Simulation summary

compound & symmetry & system & expt. & method & remark & result \\
\hline
Ca$_2$GeSe$_3$ & P-3m1, #164 & - & - & r²SCAN & - & computed direct band gap 1.854 eV \\
Lu2IClBr4 & P1 & on the lattice of In2IClBr4 & - & HSE06+D3(BJ) & - & computed direct band gap 4.230 eV \\
MgPb$_2$ZnS$_4$ & I-4, #82 & at 4 GPa & - & PBEsol0 & - & computed direct band gap 2.781 eV \\
monoclinic WO$_3$ & P2$_1$/c, #14 & under biaxial strain of +0.5% in the (010) plane & unstrained WO3 (P21/c): smallest direct gap = 3.5 eV (direct optical gap, photoelectrochemical) & PBEsol & - & computed direct band gap 1.416 eV \\
HfSiC$_2$ & P6$_3$mc, #186 & - & - & GW (G₀W₀@PBEsol) & - & computed direct band gap 1.487 eV \\
AgGa$_3$As$_2$Se$_2$ & P-4m2, #115 & under biaxial strain of +2.4% in the (110) plane & - & HSE06 & - & computed direct band gap 0.740 eV; E(ε) − E(0) 7.253 meV/atom; mean in-plane normal stress in the tension-positive convention 1.962 GPa \\
NaAuC$_2$ & P4/mmm, #123 & under biaxial strain of +1% in the (001) plane & - & PBEsol & - & computed direct band gap 1.202 eV \\
HfSnPtSe$_6$ & P3m1, #156 & - & - & HSE06+D3(BJ) & - & computed direct band gap 1.673 eV \\
MgHgS2 & Cm & - & - & HSE06 & - & computed direct band gap 2.044 eV \\
chalcopyrite CdSnAs2 & I-42d & -1.5% biaxial strain in the (100) plane, other dimensions held & unstrained CdSnAs2 (chalcopyrite, I-42d): band gap = 0.26 eV & HISS & - & computed direct band gap 0.780 eV; E(ε) − E(0) 5.613 meV/atom; mean in-plane normal stress in the tension-positive convention -2.194 GPa \\
YAgZrS$_4$ & Imma, #74 & - & - & HSE06 & - & computed direct band gap 1.472 eV \\
K$_2$ThCu$_2$S$_4$ & C2/m, #12 & at 4.5 GPa & K2ThCu2S4 (C2/m) at ambient pressure: band gap = 2.17 eV (optical measurement) & PBEsol & - & computed direct band gap 0.775 eV \\
WMo$_2$S$_2$Se$_4$ & Cm, #8 & - & - & GFN1-xTB (tight binding) & - & computed direct band gap 1.491 eV \\
Ge2Te3 & P1 & - & - & r²SCAN & - & computed direct band gap 0.638 eV \\
C4Cl6 & C2/m & - & - & SCAN0 & - & computed direct band gap 6.683 eV \\
monoclinic AlNbO$_4$ & C2/m, #12 & +0.75% [010] uniaxial strain & - & GW (G₀W₀@HSE06) & - & computed direct band gap 6.451 eV \\
Cs4CdSc2Cl12 & R-3m & - & - & B3LYP & - & computed direct band gap 5.321 eV \\
Al$_8$PAs$_3$Sb$_4$ & R3m, #160 & - & - & PBEsol & - & computed direct band gap 0.383 eV \\
NaAu$_2$As & Cmcm, #63 & - & - & M06-HF & doubtful: the step to a band edge, which was taken from another method's bands, may not hold here & computed direct band gap 5.448 eV \\
2H-CuAlO$_2$ & P6$_3$/mmc, #194 & at 12 GPa & - & DD-RSH-CAM & - & computed direct band gap 4.953 eV \\
Ag3TiF7 & Cm & - & - & LDA & - & computed direct band gap 1.515 eV \\
Rb$_3$SeF & Pm-3m, #221 & - & - & DD-RSH-CAM & - & computed direct band gap 3.878 eV \\
hexagonal SrNiO$_3$ & P6$_3$/mmc, #194 & at 9 GPa & - & HSE06 & - & computed direct band gap 3.192 eV; median energy of optical transitions 5.587 eV \\
SnGeSi$_6$ & Pm, #6 & sheared by +2.25% between the [100] and [001] axes & - & LC-ωPBE & - & computed direct band gap 4.898 eV \\
ScGaAl2N4 & P-42m & - & - & r²SCAN & - & computed direct band gap 3.904 eV \\
rutile GeO$_2$ & P4$_2$/mnm, #136 & +1% [001] uniaxial strain & unstrained GeO2 (rutile, P42/mnm): band gap = 4.68 eV & SG4 & - & computed direct band gap 1.508 eV \\
C$_{10}$H$_8$N$_2$S$_2$ & P2$_1$/c, #14 & at 2 GPa & - & HSE06+D3 & - & computed direct band gap 3.776 eV; harmonic average of the effective mass of holes over crystal directions 1.077 mₑ \\
Bi$_2$O$_3$ & Fdd2, #43 & - & Bi2O3 (β, tetragonal, P-421c): band gap = 2.58 eV & HSE06 & - & computed direct band gap 2.644 eV \\
Zn2SnSe4 & I-4 & - & - & HSE06 & - & computed direct band gap 1.767 eV \\
GeAs$_4$STe$_6$ & P-3m1, #164 & under biaxial strain of +1.5% in the (0001) plane, other dimensions fixed & - & HSE06 & - & computed direct band gap 0.610 eV \\
27R-SiC & R3m & +1% uniaxial strain along [0001] & unstrained SiC (cubic, F-43m): smallest direct gap = 6.0 eV (300 K) & LDA & - & computed direct band gap 3.136 eV \\
BaTa$_2$S$_6$ & C2/m, #12 & under biaxial strain of +2% in the (100) plane & - & r2SCANh & - & computed direct band gap 2.167 eV \\